Calculated properties

Calculations on hexagonal BaGd₄Si₃O₁₃ (space group P6₃) (site: Gd2) with PBEsol ΔSCF, scaled to measurement yield a Ce³⁺ 4f→5d_1 excitation energy of 3.84 eV and a photon energy of Ce(III) 5d-4f luminescence of 3.44 eV.